vdW-DF3-opt1 gives GePb2Te3 [P-3m1] (at 6 GPa) (remark: without LO-TO splitting) a highest zone-center phonon of 154 cm⁻¹. HSE06 predicts that zinc-blende BP [F-43m] (-0.8% uniaxial strain along [001]) (remark: without LO-TO splitting) has a highest zone-center phonon of 847 cm⁻¹. In experiments on unstrained BP (zinc blende, F-43m), the highest zone-centre phonon is 794 cm⁻¹ (300 K, Raman scattering). r2SCAN0 predicts that Ba2Hg(BO3)2 [C2/m, no. 12] (remark: without LO-TO splitting) has a highest zone-center phonon of 1304 cm⁻¹. r2SCAN gives NaAg3SiSe4 [P-43m, no. 215] (on the lattice of NaAg3TiSe4) (remark: without LO-TO splitting) a highest zone-center phonon of 359 cm⁻¹. r2SCAN gives ZnSnP4O12 [C2/c] (remark: has imaginary modes; without LO-TO splitting) a highest zone-center phonon of 1306 cm⁻¹. HSE06 gives LaLiSTe [R-3m, no. 166] (+1.5% biaxial strain in the (10-10) plane) (remark: without LO-TO splitting) a highest zone-center phonon of 304 cm⁻¹. PBEsol gives Ca2H2O2ClBr [P3m1, no. 156] (remark: without LO-TO splitting) a highest zone-center phonon of 3596 cm⁻¹. PET-OMat-S (machine-learned potential) predicts that ordered Cd0.2Zn0.8Se0.4Te0.6 [R3m, no. 160] (remark: without LO-TO splitting) has a highest zone-center phonon of 212 cm⁻¹. HSE06+D3(BJ) predicts that LiSbS2 [Pnma] (remark: without LO-TO splitting) has a highest zone-center phonon of 482 cm⁻¹. r2SCAN gives Hf15SiO32 [I-42m, no. 121] (remark: without LO-TO splitting) a highest zone-center phonon of 878 cm⁻¹. r2SCAN gives YAg3Se3 [R-3] (remark: without LO-TO splitting) a highest zone-center phonon of 179 cm⁻¹. PBEsol predicts that Ga2AlAsSb2 [P3m1, no. 156] (+0.75% uniaxial strain along [0001]) (remark: without LO-TO splitting) has a highest zone-center phonon of 323 cm⁻¹.